According to r²SCAN, tetragonal Nb₃MnCo₄B₂ in P4/mbm has a calculated band gap of 0.00 eV.
According to rev-vdW-DF2, CaHfNP in R3m has a calculated band gap of 0.00 eV.
At the r²SCAN+rVV10 level, monoclinic Sc₂InCl₅F₂ in P2/m shows a calculated band gap of 2.45 eV.
According to r²SCAN+rVV10, tetragonal Tl₂HgSiSe₄ in I4̄2m has a calculated band gap of 1.11 eV.
According to PBE+D3(BJ), trigonal ordered W₀.₅Mo₀.₅S₁.₅Se₀.₅ in P3m1 ((0001) in-plane biaxial strain of -1.5%) has a calculated band gap of 0.76 eV.
According to r²SCAN, orthorhombic Mn₂Fe₂O₅ in Cmcm has a calculated band gap of 0.00 eV.
According to HSE06, wurtzite-derived ZnTiN₂ has a calculated band gap of 3.54 eV.
According to optB86b-vdW, trigonal SbAsTe₃ in P3̄m1 has a calculated band gap of 0.28 eV.
At the HSE06 level, a nanosheet of tetradymite-type Sb₂SeTe₂ (2-layer) shows a calculated band gap of 0.60 eV. In the lab, bulk Sb2SeTe2 (R-3m) shows a band gap of 0.34 eV (296 K, optical transmission).
According to HSE06@PBE, monoclinic ordered GaAl₀.₅In₀.₅O₃ in Cm (periodic 1/1 multilayer) has a calculated band gap of 4.04 eV.
According to HSEsol, tetragonal ordered Rb₀.₅K₀.₅AgTe in P4mm has a calculated band gap of 1.52 eV.
At the HSE06 level, triclinic ReTcTe₄ in P1̄ shows a calculated band gap of 0.63 eV.
At the r²SCAN level, L10 Ni₂FeGa shows a calculated band gap of 0.00 eV.
According to HSE06, triclinic K₆Tl₂Pb₇ in P1 has a calculated band gap of 0.47 eV.
According to GW (G0W0 from PBE), w-BN in P63mc (at 3 GPa) has a calculated band gap of 6.71 eV. Experimentally, BN (phase not stated) at ambient pressure has a band gap of 6.4 eV (300 K, indirect).
According to HSE06, trigonal BaBe₂Sb₂ in P3̄m1 has a calculated band gap of 0.47 eV.
According to HSE06+D3(BJ), β-GaSe in P6₃/mmc has a calculated band gap of 1.72 eV. When it is measured, the band gap is 2.0 eV.
According to HSE06@PBE, tetragonal BiOI in P4/nmm has a calculated band gap of 2.34 eV. In experiments on it, the band gap is 1.74 eV (matlockite, indirect).
At the r²SCAN level, K2TlFe3O6 in P1 shows a calculated band gap of 2.27 eV.
According to HSE06+D3, LuBi3O4Se2 in Cm has a calculated band gap of 2.12 eV.
According to GW (G0W0 from r²SCAN), rhombohedral ThZr(CN₂)N₂ in R3m (start: r²SCAN) has a calculated band gap of 2.70 eV.
According to AM05, Ni3Si in Pm-3m (at 6 GPa) has a calculated band gap of 0.00 eV. Experimentally, Ni3Si (Pm-3m) at ambient pressure has a band gap of 0 eV (metallic, no gap).
According to HSE06, KBaSb in F-43m has a calculated band gap of 1.77 eV.
According to HSE06, KHgAs in P63/mmc has a calculated band gap of 0.00 eV. Experimentally, it has a band gap of 0.14 eV (single crystal, thermal activation fit of resistivity).
At the r²SCAN+D4 level, rhombohedral Ge₂Te₃I₄ in R3̄m shows a calculated band gap of 0.92 eV.
At the r²SCAN+D4 level, orthorhombic Bi₂O₂S in Pnma shows a calculated band gap of 1.21 eV.
According to evGW0, orthorhombic ordered Rb₂Mg₀.₅Zn₀.₅O₂ in I222 has a calculated band gap of 5.06 eV.
According to rVV10, orthorhombic ordered Mo₀.₅W₀.₅C in Pmm2 (periodic 1/1 multilayer) has a calculated band gap of 0.00 eV. As measured, Mo0.5W0.5C (hexagonal, P-6m2) has a band gap of 0 eV (a metal, no gap).
At the HSE06 level, tetragonal SrHfN₂ in P4/nmm shows a calculated band gap of 2.65 eV.
According to r²SCAN, LiRhGe in Pnma has a calculated band gap of 0.00 eV.
At the HSE06 level, trigonal NaRuIrO₆ in P312 shows a calculated band gap of 1.61 eV.
According to r²SCAN, tetragonal KAuZn₃ in I4mm has a calculated band gap of 0.00 eV.